At the DFT (r2SCAN) level, Rh$_3$MnP [P4/nmm] shows a volume of 13.9 Å³ per atom.
According to DFT (r2SCAN), NiLaBN [P4/nmm] ((110) in-plane biaxial strain of +0.8%) has a volume of 13.1 Å³ per atom. In experiments on unstrained NiLaBN (P4/nmm), the volume is 13.29 Å³/atom (diffraction).
At the r2SCAN+rVV10 level, MnS [P63/mmc] shows a formation energy of -1.11 eV per atom. In the lab, MnS (alabandite, Fm-3m) shows a formation enthalpy of -49 kcal/mol (298 K).
At the DFT-PBEsol level, SnSi3O8 [Immm] shows a calculated band gap of 3.52 eV.
According to DFT (r2SCAN), ZnSrGe [P6$_3$/mmc] has a net magnetic moment of 0.00 μB per atom.
According to hybrid DFT (HSE06), BeLi$_2$Cl$_4$ [I-4] has a calculated band gap of 7.51 eV.
At the DFT (LDA) level, Sb2TiAlO6 [I4/m] (at 12 GPa) shows a volume of 10.2 Å³ per atom.
At the r2SCAN+rVV10 level, Ta$_2$NaS$_4$ [P-3m1] shows a density of 6.66 g/cm³, a cohesive energy of 5.62 eV/atom and a states at Fermi level of 0.34 per eV per atom.
According to r2SCAN+rVV10, La3Rh3Ge2Si [Pmmn] (no spin) has a formation energy of -0.98 eV per atom.
According to PBEsol against the same mixture, ThCs$_2$Br$_6$ [Fm-3m] (compare: mixture) has an energy in PBEsol above the mixture of its competing phases of -66 meV per atom.
At the DFT-PBEsol level, 2H-SiC (ε_[0001] = +1.2%, uniaxial) shows a mean transverse strain of -0.103 %.
According to hybrid DFT (HSE06), SbTeI [Pnma] has a calculated band gap of 1.55 eV. In experiments on SbTeI (phase not stated), the optical gap is 1.25 eV (along c, E parallel to c).
At the DFT (r2SCAN) level, TlV(SO4)2 [C2/m] (remark: the magnetic order is undecided) shows a net magnetic moment of 0.17 μB per atom.
At the DFT (r2SCAN) level, a (111)-oriented surface of CrB-type VB shows a surface energy of 3.50 J/m².
According to DFT (r2SCAN), ordered Hf$_{0.5}$Ti$_{0.5}$C [C2/m] ((100) in-plane biaxial strain of +3.6%) has a volume of 12.0 Å³ per atom.
According to r2SCAN+rVV10, KSiPTe [Cc] has a density of 3.12 g/cm³, an energy above competing phases of 150 meV/atom and a cohesive energy of 3.44 eV/atom.
At the DFT-PBE level, SnPtLaLi [F-43m] shows a density of 9.00 g/cm³, an energy above competing phases of 29 meV/atom and a cohesive energy of 4.47 eV/atom.
According to DFT (r2SCAN), TaTlS$_3$ [P6$_3$mc] has a formation energy of -0.90 eV per atom.
According to DFT (r2SCAN), Ba4Pd3P5 [R3] has a spin polarisation of the current, negative for the minority spin of 0.0 %, a lowest plasma frequency of any direction of 1.26 eV, a highest plasma frequency of any direction of 1.62 eV, a resistivity times mean free path of 40.7 10⁻¹⁶ Ω m², a resistivity times mean free path, along the best axis of 37.4 10⁻¹⁶ Ω m² and a resistivity times mean free path, along the worst axis of 49.3 10⁻¹⁶ Ω m².
At the DFT (r2SCAN) level, Nb$_4$Li$_2$O$_{11}$ [R3c] shows a density of 4.54 g/cm³, an energy above competing phases of 47 meV/atom and a cohesive energy of 6.33 eV/atom.
At the DFT-PBEsol level, ReTaO$_6$ [R3] shows a density of 6.88 g/cm³.
According to a learned potential, on a structure that the potential relaxed and DFT didn't, Ni$_5$Nb$_4$Ge$_5$ [I-4] has a volume by a learned potential, on a structure that it relaxed and DFT didn't of 16.13 Å³ per atom, a formation energy by a learned potential, on a structure that it relaxed and DFT didn't of -0.321 eV per atom and an energy above rivals by a learned potential, on a structure that it relaxed and DFT didn't of 201 meV per atom.
At the DFT-PBE level, Ir$_2$Hf [P6$_3$/mmc] (wavelength: 450, thickness: 10) shows a least plasma energy over polarisations of 2.76 eV, a reflectance at 450 nm of 62 %, a plasmonic quality −ε1/ε2 at 450 nm of 0.32, a lightness L* of 84, a redness a* of -2 and a yellowness b* of 3.
According to DFT (r2SCAN), Mn$_2$LiF$_6$ [P4$_2$/mnm] has a largest atomic moment of 3.76 μB, a magnetisation of 1.03 T, a size of the spin polarisation at Fermi level of 100 % and a lead of parallel spins over the best other order of 8 meV per magnetic atom.
At the PBEsol+DMFT at 600 K level, FeSr$_3$N$_3$ [P6$_3$/m] shows a magnetic ions' share of the states at the poorer edge of the gap by DMFT, taken as 0 if there is no gap or a wide band sets it of 0.0 % and a mean lasting moment of the Fe atoms by DMFT of 2.2 μB.
According to DFT-PBEsol, SrNaP [P-62m] has a formation energy of -0.81 eV per atom.
According to r2SCAN+U, ScMn$_2$NaO$_4$ [Cmmm] has a volume of 11.2 Å³ per atom.
At the DFT-PBEsol level, pyrite FeS2 [Pa-3] shows a lowest optical phonon at the zone centre (negative if imaginary) of 221.9 cm⁻¹, a mean lattice thermal conductivity at 300 K of 51.00 W/(m K) and a mean lattice thermal conductivity at 300 K with a single isotope of each element of 55.30 W/(m K). In experiments on FeS2 (Pa-3), the thermal conductivity is 40 W/(m K) (polycrystal, 300 K).
At the SevenNet-0 (machine-learned potential) level, TiZrMoN$_3$ [I4mm] shows a bulk modulus of 238 GPa.
At the rev-vdW-DF2 level, ZrPI [Pmmn] shows a net magnetic moment of 0.00 μB per atom.
At the PBEsol+DMFT at 600 K, paramagnetic level, CrCaO$_3$ [Pnma] (double counting: following, kelvin: 600) shows a paramagnet's gap by DMFT of 0.0 eV, a mass enhancement by DMFT of 3.5, an electronic heat capacity coefficient γ by DMFT, per formula unit of 39.6 mJ/(mol K²), a paramagnet's largest lasting local moment along one axis by DMFT of 1.8 μB and a largest instantaneous local moment along one axis by DMFT of 2.29 μB.
According to DFT (r2SCAN), Cd$_3$Lu$_4$O$_9$ [C2/m] has a formation energy of -2.79 eV per atom.